Computed values

According to r2SCAN0, orthorhombic bismuth tungstate (Pca21) has a heat of formation of -1.75 eV atom⁻¹. Experiment gives it a formation enthalpy of -1.659 eV/atom (oxide-melt solution calorimetry).
At the RPA@r2SCAN level, In2ScN3 (Imm2) shows a heat of formation of -0.58 eV atom⁻¹.
According to PBE+D3, rock-salt NaBr (Fm-3m) has a heat of formation of -1.63 eV atom⁻¹. As measured, NaBr (Fm-3m) has a formation enthalpy of -1.873 eV/atom (B1, 298 K).
At the PBE level, matlockite-type strontium fluorochloride (P4/nmm) shows a heat of formation of -3.26 eV atom⁻¹.
At the r²SCAN level, Sn2ZnCdSb4 (I-4) shows a heat of formation of -0.09 eV atom⁻¹.
According to r²SCAN, Sr2ZnGa4Ge3 (P-4m2) has a heat of formation of -0.36 eV atom⁻¹.
According to SCAN, ordered Mg0.25Cd0.75O (P-43m) (remark: doubtful: it includes the strain energy of another functional's geometry) has a heat of formation of -1.61 eV atom⁻¹.
According to r²SCAN, AlTi4Hf (Cmmm) has a heat of formation of -0.13 eV atom⁻¹.
According to r2SCAN+rVV10, Th3P4-type U3Sb4 has a heat of formation of -0.59 eV atom⁻¹. Experiment gives it a formation enthalpy of -451.9 kJ/mol (298.15 K, direct reaction calorimetry).
According to r²SCAN, orthorhombic tungsten phosphide has a heat of formation of -0.39 eV atom⁻¹.
According to r2SCAN+U, Ce3O4Te (P4/mmm) has a heat of formation of -3.50 eV atom⁻¹.
At the MACE-MPA-0 (machine-learned potential) level, CdMg4STe4 (Imm2) shows a heat of formation of -0.88 eV atom⁻¹.
According to LAK, CsCl-type FeTi has a heat of formation of -0.07 eV atom⁻¹. As measured, it has a formation enthalpy of -45 kJ/mol (298 K, solution calorimetry in liquid Al).
At the PBEsol level, SnTi2ZrS8 (C2/m) shows a heat of formation of -1.11 eV atom⁻¹.
According to r²SCAN, Ta2MoPd9 (P4/mmm) has a heat of formation of -0.24 eV atom⁻¹.
At the rVV10 level, SnPb4S4Te (R3m) (remark: doubtful: it includes the strain energy of another functional's geometry) shows a heat of formation of -0.59 eV atom⁻¹.